| Formula | Space group | System | Theory | Remark | Result | lab value |
|---|---|---|---|---|---|---|
| amorphous Ge29Ga8As7S31.9Te24.1 | - | - | r2SCAN+D3 | a learned potential made the glass | energy of formation per atom -0.177 eV per atom | - |
| gallium arsenate (GaAsO4) | C222_1 | electron carriers | r2SCAN with spin–orbit coupling | - | Seebeck coefficient at 600 K and a carrier concentration of 1e+18 cm⁻³ -485 uV/K; Seebeck coefficient at 600 K and a carrier concentration of 1e+19 cm⁻³ -290 uV/K; Seebeck coefficient at 600 K and a carrier concentration of 1e+20 cm⁻³ -118 uV/K | - |
| HfCrSi | P-62m | - | r2SCAN with spin–orbit coupling | - | magnetocrystalline anisotropy constant -1.20 MJ/m³; magnetocrystalline anisotropy (MCA) -0.35 meV per magnetic atom; magnetization due to electron spin 0.45 T | - |
| Ti2NiRu | P4/mmm | - | r2SCAN | - | volume 14.0 A^3/atom | - |
| CaPdSi | P21/c | - | r2SCAN | - | single-axis rms displacement u_rms (Ca, 298 K) 0.098 Å; single-axis rms displacement u_rms (Pd, 298 K) 0.094 Å; single-axis rms displacement u_rms (Si, 298 K) 0.096 Å | - |
| Sc2Cu6Ge | C2/m | -1.5% strain applied along the [100] axis | r2SCAN | doubtful | energy relative to the unstrained structure 1.723 meV/atom | - |
| Hf3Ge2 (100) [P4/mbm] on hafnium diboride (11-20) [P6/mmm] | - | - | r2SCAN+rVV10 | - | work of interfacial separation 3.65 J/m²; minimum distance across the interface d_min 2.23 Å; contact potential -1.06 eV | - |
| amorphous Ca2Y2O5 on 4H-SiC | - | - | dielectric-dependent PBE0 | a learned potential made the glass | computed band-gap energy of the gate insulator 5.329 eV | - |
| Mg2(BO3)F | Pnma | - | HSE06 | - | computed smallest direct gap 6.57 eV | - |
| USb2O6 | C2/m | holes | r2SCAN with spin–orbit coupling | The undoped crystal's own electrons and holes change the coefficient by 10 μV/K or more up to 10¹⁸ per cm³ at 900 K, and the second set's often at heavier doping and lower temperature too. Those values hang on the gap, and on giving electrons and holes the same relaxation time. r2SCAN usually makes a gap too narrow. HSE06 gives these bands a gap of 2.43 eV | peak thermoelectric power factor per relaxation time at 300 K 4.5 ×10¹⁰ W/(m K² s); peak thermoelectric power factor per relaxation time at 600 K 12 ×10¹⁰ W/(m K² s); peak thermoelectric power factor per relaxation time at 900 K 20 ×10¹⁰ W/(m K² s) | - |
| Fe3Ni2 | P4/mmm | - | r2SCAN | - | proportion of the positive part of the thermal expansion coefficient α at 300 K cancelled by phonons with Grüneisen parameter γ < 0, from the r2SCAN functional 0.00 %; fully quasi-harmonic mean linear thermal expansivity at T = 300 K computed with r2SCAN 13.9 ppm/°C; absolute deviation of the average CLTE at 300 K from 21 × 10⁻⁶/K, calculated with r²SCAN 8.1 ppm/°C | - |
| SrLaMg6 | Amm2 | - | r2SCAN | - | D(EF) 0.91 per eV per atom | - |
| Ba2Pb2SbSe2Br | I4/mmm | - | optB88-vdW | doubtful: the gap is so narrow that the bands may be inverted | electron effective mass 0.18 m₀ | - |
| Sr3Al2P4 | C2/c | Al-on-P antisite defect, on the 8f position with (x, y, z) = (0.12, 0.32, 0.02) | HSE06 | - | trap level Et − Ev (0/1+) 0.63 eV; trap depth Ec − Et (0/1+) 1.35 eV; trap level Et − Ev (1−/0) 1.04 eV; trap depth Ec − Et (1−/0) 0.94 eV; trap level Et − Ev (2−/1−) 1.72 eV; trap depth Ec − Et (2−/1−) 0.26 eV | - |
| SbSiTe3 | R-3 | - | HSE06 | - | computed smallest direct gap 0.92 eV; computed E_gap with SO coupling 0.66 eV | band gap 0.6 eV (powder, optical absorption edge) |
| YGe3 | Cmcm | - | N12 | - | E_form -0.52 eV per atom | - |
| MgMnP4O12 | C2/c | - | r2SCAN+U | - | density of states effective mass for electrons 0.52 m₀; effective density of states in the conduction band at 300 K 9.5e+18 cm^-3; E(next same-spin CB) − E(lowest CB) 0.46 eV; valence-band density-of-states effective mass 24 m₀; effective valence band density of states (300 K) 2.9e+21 cm^-3; spacing between the uppermost valence band and the next one of like spin 0.14 eV | - |
| IrRu7 | Fm-3m | - | PBEsol+DMFT | - | long-time d-shell moment in the paramagnet (maximum over sites) 0.130 Bohr magnetons; largest instantaneous d-shell magnetic moment 1.595 Bohr magnetons; effective mass enhancement 1.190 | - |
| KNaZn2Bi2 | P4mm | - | HSE06 | - | computed energy band gap 0.00 eV | - |
| orthorhombic gadolinium manganite | - | - | r2SCAN+U | - | average self-force constant of Gd 203 N/m; average self-force constant of Mn 321 N/m; average self-force constant of O 170 N/m | - |
| CdGa4P4S | R3m | O on P's site, site 3a at 0 0 0.05, in the growth that favours it most | r2SCAN with HSE06 band edges | - | formation energy with the Fermi level at midgap 2.14 eV | - |
| V2Rh9Cu | P4/mmm | - | r2SCAN | - | bandwidth of hyperbolic dispersion 0.00 eV; avg. Im ε_inter for λ from 800 to 2500 nm 88 | - |
| LaTiSn | P4/nmm | - | r2SCAN | - | 5d orbital population per La atom (occupied states) 2.2; normalized first moment of the occupied La 5d projected density of states about EF -1.46 eV; 4f orbital population per La atom (occupied states) 0.1; normalized first moment of the occupied La 4f projected density of states about EF -1.15 eV; 3d orbital population per Ti atom (occupied states) 2.8; normalized first moment of the occupied Ti 3d projected density of states about EF -1.12 eV | - |
| SrPb2USe6 | R3 | - | r2SCAN+rVV10 | - | Vzz(Sr) 1.95 ×10²¹ V/m²; EFG asymmetry (Sr) 0.00; Sr quadrupolar coupling magnitude 14.3 MHz; highest Sr NQR frequency 2.39 MHz | - |
| PtAsS(100) | Pbcn | - | band alignment (HSE06, as a correction to r2SCAN+rVV10) | - | HSE06 driving force for photocatalytic H₂ evolution at pH 7 -0.09 eV; depth of the valence band edge below the water oxidation level at pH 7 with the HSE06 hybrid functional 0.92 eV; minimum HSE06 band-edge margin of the lowest-energy surface for straddling the water redox potentials at neutral pH -0.09 eV | - |
| CsGd2Ag3Te5 | Cmcm | - | r2SCAN+rVV10 | - | energy above the convex hull 0.0 meV/atom; E_coh per atom 3.89 eV per atom; crystal density 6.82 g cm⁻³; formation energy with SOC -1.033 eV per atom | - |
| C8H10N4NiO6 | P2_1/c | - | r2SCAN+rVV10 | - | 2p orbital population per N atom (occupied states) 3.6; DOS-weighted average of E − E_VBM over occupied N 2p states -5.83 eV; 1s orbital population per H atom (occupied states) 0.5; DOS-weighted average of E − E_VBM over occupied H 1s states -7.92 eV | - |
| Nb2PS10 | P2_12_12 | Br substitutional on S, direct coordinates 0.19 0.72 0.07, Wyckoff symbol 4c | r2SCAN+rVV10 with HSE06 band edges | - | zero-phonon line for electron capture in charge state 0 1.62 eV; dFC (electron capture, initial charge state 0) 0.85 eV; mean energy of the phonons coupled to electron capture by a center of charge 0 30 meV; classical ΔEb for nonradiative electron capture at charge 0 0.17 eV; luminescence peak if a centre of charge 0 captures an electron radiatively 0.77 eV; photoluminescence linewidth at 300 K for recombination of a conduction-band electron with the defect in charge state 0 0.52 eV | - |
| CsCdBrCl2 | P4/mmm | - | r2SCAN+rVV10 | - | density of states effective mass for electrons 0.25 m₀; effective density of states in the conduction band at 300 K 3.1e+18 cm^-3; ΔE to next CB 4.04 eV; effective hole mass 0.76 m₀; valence-band density-of-states effective mass 1.2 m₀; effective valence band density of states (300 K) 3.2e+19 cm^-3 | - |
| beta-lithium orthovanadate | - | inner-shell 2p3/2 electrons of V atoms | HSE06 | - | binding energy with respect to the top of the valence band 513.91 eV | - |
| strontium hydride chloride (001) [P4/nmm] on molybdenum disulfide (0001) [R3m] | - | - | r2SCAN+rVV10 | - | work of interfacial separation 0.24 J/m²; minimum distance across the interface d_min 3.44 Å; interface dipole potential -0.07 eV | - |
| B33 nitinol(010) | Cmcm | NSP calculation | r2SCAN | - | γ_surf 1.87 J/m² | - |